Computed values

(101) RbTl3O5 surface (Pnma)
functional: r2SCAN meta-GGA
specific surface energy: 0.53 J/m2

V2CrNi (Ama2)
functional: r2SCAN meta-GGA
E_f: -0.07 eV/atom

Mg3Al2Si3O12 (Ia-3d)
functional: B3LYP
a-axis lattice constant: 11.518 Å
observed: a = 11.441 Å (100 K, diffraction)

HfNiCuIn (F-43m), (001) in-plane biaxial strain of -3%
functional: DFT (PBEsol)
lowest zone-center optical phonon frequency (negative if imaginary): 135.3 cm-1

(100) Ni5Rh4 surface (I4/mmm)
functional: r2SCAN meta-GGA
workfunction: 4.49 eV

Ni5In (P-62m)
functional: SevenNet-0 (machine-learned potential)
bulk modulus B: 151 GPa

Na2Sm2PaS6 (C2/m)
functional: r2SCAN+rVV10
electron band mass: 0.93 m_e

Cd2SnSiAs4 (I-4)
functional: HSE06 + SOC
intrinsic a-axis conductivity normalised by the relaxation time τ at 600 K: 0.00057 ×10¹⁸ per Ω m s
intrinsic a-axis conductivity normalised by the relaxation time τ at 900 K: 0.020 ×10¹⁸ per Ω m s
undoped electrical conductivity over relaxation time along the c axis at 600 K: 0.00057 ×10¹⁸ per Ω m s
undoped electrical conductivity over relaxation time along the c axis at 900 K: 0.020 ×10¹⁸ per Ω m s